First-principles data

We ran r²SCAN, from the elastic constants on GaGe2Si4As [R3m] and found that its polycrystalline longitudinal sound velocity is 6.49 km s⁻¹, its transverse elastic wave velocity vt of the polycrystalline material is 3.94 km s⁻¹ and its Debye temperature θD calculated from elastic constants is 465 K. Measurements on Cu3SbSe4 (I-42m) find a longitudinal speed of sound of 3 km/s (298 K, ultrasound), a transverse speed of sound of 1.8 km/s (298 K, ultrasound) and a Debye temperature of 238 K (polycrystal, 96.6% dense, from elastic constants, from sound velocities measured at room temperature). We ran r²SCAN+rVV10, from the elastic constants on Cu3SbSe4 [I-42m] and found that its polycrystalline longitudinal sound velocity is 4.13 km s⁻¹, its transverse elastic wave velocity vt of the polycrystalline material is 2.00 km s⁻¹ and its Debye temperature θD calculated from elastic constants is 235 K.